optB86b-vdW run on monoclinic Cs2SrMg2S4 (space group C2/m), ε_biax = +1.6% in the (001) plane finished: computed band gap = 2.55 eV
HSE06 run on orthorhombic Ti4MoGeSi2 (space group Imm2), ε_biax = +1.2% in the (001) plane finished: computed band gap = 0.00 eV
HSE06 run on monoclinic C2H8NO2P (space group P21/c) finished: computed band gap = 6.74 eV
GW (G0W0 from HSE06) run on indium phosphide (InP) finished: computed band gap = 1.59 eV; vs expt.: band gap 1.34 eV (zincblende, 300 K, direct)
GW (G0W0 from r2SCAN) run on triclinic C46H54Si2 (space group P-1), under 2 GPa pressure finished: computed band gap = 2.28 eV
r2SCAN run on rhombohedral Ni2GaAl4 (space group R-3m) finished: computed band gap = 0.00 eV
r2SCAN run on monoclinic Zr2TiC2 (space group C2/m) finished: computed band gap = 0.00 eV
LDA run on monoclinic MgBe2SeS2 (space group Cc) finished: computed band gap = 2.67 eV
HSE06 run on InGa4PSb4 (space group R3m) finished: computed band gap = 0.00 eV
WC run on Cu2ZnSiS3Te (space group Cm) finished: computed band gap = 0.74 eV
HSE06 run on monoclinic Na2In2SiS6 (space group Cc) finished: computed band gap = 3.51 eV; vs expt.: band gap 3.27 eV (monoclinic)
HSE06 run on rhombohedral In3Ga5P2As6 (space group R3m), ε_biax = +0.8% in the (0001) plane finished: computed band gap = 0.62 eV
HSE06 run on cubic barium hexafluorotitanate (BaTiF6) (space group Fm-3m) finished: computed band gap = 7.20 eV
r2SCAN+U run on rhombohedral Rb3K3CoF8 (space group R-3m) finished: computed band gap = 3.61 eV
vdW-DF-cx run on orthorhombic Y2GeTe7 (space group Cmm2) finished: computed band gap = 0.00 eV
r2SCAN+U+rVV10 run on monoclinic LaFeSnO5 (space group P21/c) finished: computed band gap = 3.37 eV
r2SCAN+rVV10 run on BiCrBPTe6 (space group P1) finished: computed band gap = 0.62 eV
HSE06 run on BeTe (space group F-43m), +1.5% shear strain between [110] and [001] finished: computed band gap = 2.60 eV; vs expt.: unstrained BeTe (F-43m): band gap 2.8 eV
HSE06 run on monoclinic Rb2NbF7 (space group C2/c) finished: computed band gap = 6.86 eV
MN15-L run on monoclinic C10H6In2F4N4 (space group C2/m) finished: computed band gap = 2.96 eV
HSE06 run on orthorhombic CsKHfO3 (space group Cmcm) finished: computed band gap = 5.11 eV
HSE06 run on monoclinic Pt3ZnPbSb (space group P21/m) finished: computed band gap = 0.00 eV
vdW-DF-cx run on monoclinic Cu4Zr2Se3S3 (space group Cm) finished: computed band gap = 0.27 eV
HSE06 run on Zr(O1−xTex)2 (x = 0.031) (space group P21/c), random solid solution (remark: The cell didn't keep the structure that is given, since its atoms moved up to 0.9 Å from their sites, so its values are those of a distorted form) finished: computed band gap = 3.30 eV
HSE06+D3 run on trigonal Mg2Al2S3Te2 (space group P-3m1), (0001) plane strained biaxially by -2.4%, remaining dimensions unchanged finished: computed band gap = 2.74 eV
HSE06 run on orthorhombic Rb4Cd2PbSn (space group Amm2) finished: computed band gap = 0.44 eV
r2SCAN run on cubic Pr3Os4Ge13 (space group Pm-3n) (remark: 4f levels left out) finished: computed band gap = 0.00 eV
HSE06 run on monoclinic BiHgF5 (space group C2/c) finished: computed band gap = 4.57 eV
HSE06 run on scheelite-type CaMoO4 (space group I41/a), +1% biaxial strain in the (110) plane finished: computed band gap = 4.84 eV; vs expt.: unstrained CaMoO4 (I41/a): band gap 3.87 eV (powder, optical band gap)
HISS run on rhombohedral BaNi3(11-20) surface (space group R-3m), 10.2 Å thin film finished: computed band gap = 0.00 eV
HSE06 run on hexagonal Sc4SbS3 (space group P63/mmc) finished: computed band gap = 0.00 eV
r2SCAN+U run on RbCr(CO3)2 (space group R-3) finished: computed band gap = 3.23 eV